DFT results

DFT-r2SCAN gives Ge$_{2}$Hf$_{2}$NbV [Immm] a Ge-site V$_{zz}$ of 2.52 ×10²¹ V/m², a η$_{Q}$(Ge) of 0.19, a modulus of the germanium nuclear quadrupole coupling e²Qq/h of 11.9 MHz and a max. NQR freq. (Ge) of 1.98 MHz.
DFT-r2SCAN gives IrP$_{2}$RhSr [P3$_{2}$21] a net spin moment of 0.00 μB/atom.
DFT-r2SCAN predicts that AlCo$_{2}$Fe$_{2}$GaZr$_{2}$ [P-4m2] has an average volume per atom of 14.3 Å³ per atom.
r2SCAN+rVV10 gives amorphous Al$_{0.56}$Si$_{0.26}$Hf$_{0.18}$O$_{x}$N$_{y}$ (N/(N+O) = 0.5) (remark: a learned potential made the glass) a ρ of 4.57 g/cm3.
DFT-r2SCAN predicts that Ge$_{2}$Si$_{3}$Sn$_{3}$ [P3m1] has a N(E) within ~0.2 eV of E$_{F}$ of 0.146 states/eV per atom.
r2SCAN+rVV10 gives Li$_{2}$S(111) [Fm-3m] with a NbN(10-10) [P-6m2] overlayer (remark: this method failed a lab check: work of separation) an ideal work of separation (W$_{sep}$) of 0.422 J/m2.
DFT-r2SCAN gives AgF$_{3}$Rb [I4/mcm] a bulk resistivity times mean free path along the axis where the product is largest of 43.5 ×10⁻¹⁶ Ω m².
DFT-r2SCAN gives paired Ag-on-Si and Si-on-Ag antisites in AgSiY [P-62m] (charge: 0) a swap energy ΔE$_{swap}$ for two nearby atoms of 1.58 eV.
r2SCAN with HSE06 band edges predicts that F$_{i}$ in YF$_{3}$ (yttrium fluoride) [P6$_{3}$/m] (at the chemical potential limit most favorable to the defect) has an E$_{form}$ (E$_{F}$ at midgap) of 1.06 eV.
DFT-HSE06 predicts that Al$_{2}$AuNb [P4/mmm] (+2% biaxial strain parallel to (100)) has a N(E) within ~0.2 eV of E$_{F}$ of 0.233 states/eV per atom, a ⟨v$_{F}$⟩ of 6.315 10⁵ m/s, an E$_{strain}$ of 9.318 meV atom⁻¹ and an average of the two in-plane principal stresses (tension taken as positive) of 4.599 GPa.
RS-DDH gives Cd$_{2}$MgSSeTe [Cm] (+2% biaxial strain parallel to (001)) a calculated E$_{gap}$ of 2.17 eV.
DFT-r2SCAN gives FeGa$_{2}$Ti$_{8}$ [Immm] an avg. Bader vol. (Ti) of 13.3 Å³, an avg. Bader vol. (Fe) of 22.0 Å³ and an avg. Bader vol. (Ga) of 23.9 Å³.
DFT-r2SCAN gives In$_{3}$La$_{2}$Y [P4/mmm] an absorption cross section per particle volume (C$_{abs}$/V) for a small sphere immersed in water, 400 to 700 nm of 18 μm²/μm³ and an absorption cross section per particle volume (C$_{abs}$/V) for a small sphere immersed in water, 700 to 1350 nm of 3.9 μm²/μm³.
DFT-r2SCAN gives La2MgAlO6 [R-3] a bare conduction-electron plasma energy E$_{p}$ of 1.71 eV, a lowest bare plasma energy over all polarisations of 1.34 eV, a position of the lowest plasmon resonance of 1.80 eV, an above-plasmon transparency window width of 3.70 eV, a solar-weighted absorptance of an optically thick sample of 76 % and a luminous transmittance of a 10 nm thick film of 95 %.
DFT-r2SCAN gives LaSeF (lanthanum fluoride selenide) [P6$_{3}$/mmc] a B of 82.8 GPa.
DFT-r2SCAN predicts that Ba$_{2}$CmIrO$_{6}$ [Fm-3m] has a magnitude of the Cm spin magnetic moment with spin-orbit coupling of 5.91 Bohr magnetons, an absolute value of the spin moment μ$_{S}$ at the Ir site (SOC included) of 0.68 Bohr magnetons and a total spin magnetic moment with spin-orbit coupling of 4.99 μB per formula unit.
DFT-r2SCAN predicts that a (210)-oriented cubic iron germanide surface has a surface energy of 1.22 J/m2.
DD-RSH-CAM predicts that O on F's site in rutile MgF2 [P42/mnm] (remark: further charges may be stable) has an acceptor level (0/−) above E$_{v}$ of 8.98 eV and an acceptor level (0/−) below E$_{c}$ of 5.26 eV.
When CdSiAs2 (I-42d) is measured, the electronic permittivity is 11.6 (in the basal plane). DFT-r2SCAN predicts that chalcopyrite cadmium silicon arsenide [I-42d] has an optical dielectric constant of 11.38, a lowest zone-centre optical mode frequency of 51 1/cm, a highest optical phonon frequency for q → 0 including the nonanalytic term of 400 1/cm and a maximum principal static relative permittivity of 14.1.
r2SCAN+rVV10 predicts that Ca$_{3}$Ru [Cmcm] has a CIELAB lightness L* of 81, a CIELAB a* of 1, a CIELAB b* of 4 and a CIELAB chroma of 4.
Experiment gives Ca3GeO (Imma) at ambient pressure a band gap of 0.8 eV (powder, diffuse reflectance). BLYP gives cubic antiperovskite Ca$_{3}$GeO (pressurized to 2 GPa) (remark: doubtful: the gap is so narrow that the bands may be crossed or inverted) a calculated E$_{gap}$ of 0.03 eV.
DFT-r2SCAN gives AgBa$_{2}$Pt$_{3}$Zn$_{4}$ [P-4m2] a width of the photon-energy range with hyperbolic dispersion of 0.00 eV and a mean imaginary dielectric constant ε₂ due to interband transitions at wavelengths of 800 to 2500 nm of 36.
r2SCAN+rVV10 with HSE06 band edges predicts that In vacancy in AgIn5Se8 [P-42m] (site 1b at 0.5 0.5 0.5) (remark: further charges may be stable) has a double acceptor level (−/2−) above E$_{v}$ of 0.68 eV, a double acceptor level (−/2−) below E$_{c}$ of 0.50 eV, a triple acceptor level (2−/3−) above E$_{v}$ of 0.87 eV and a triple acceptor level (2−/3−) below E$_{c}$ of 0.31 eV.
DFT-HSE06 predicts that AgAl$_{2}$Br$_{8}$K [P-3] has a calculated E$_{gap}$ of 4.43 eV.
DFT-r2SCAN gives AlGeMg$_{2}$Rh$_{4}$ [P4/mmm] a mean imaginary dielectric constant ε₂ due to interband transitions at wavelengths of 800 to 2500 nm of 22.
When Na3TaF8 (C2/c) is measured, the volume is 12.42 Å³/atom (diffraction). DFT-r2SCAN gives Na$_{3}$TaF$_{8}$ (sodium octafluorotantalate) [C2/c] an average volume per atom of 12.1 Å³ per atom.
r2SCAN+D3(BJ) predicts that Nb$_{W}$ (next to 6 S) in SSeW [P-6m2] (on 1 of 8 sublattice sites) has a substitution energy of -1.20 eV.
DFT-PBEsol predicts that Ca2Ni12As7 [P-6] has a plasma frequency along the a axis of 1.8 eV and a plasma frequency ω$_{p}$ along c of 3.5 eV.
DFT-r2SCAN gives TaVW$_{2}$ [F-43m] a bare conduction-electron plasma energy E$_{p}$ of 7.42 eV, a position of the lowest plasmon resonance of 15.51 eV, a solar-weighted absorptance of an optically thick sample of 37 %, a luminous transmittance of a 10 nm thick film of 19 % and a mean imaginary dielectric constant ε₂ due to interband transitions at wavelengths of 800 to 2500 nm of 23.
DFT-PBEsol gives Co$_{9}$GaSc$_{2}$ [P4/mmm] a formation enthalpy of -0.07 eV/atom.
DFT-r2SCAN predicts that MgTi$_{5}$Zn$_{6}$ [Immm] has a formation enthalpy of -0.21 eV/atom.
DFT-r2SCAN predicts that LiBe4H5(BH4)4 [I-4] has a calculated E$_{g}$ (direct) of 3.98 eV.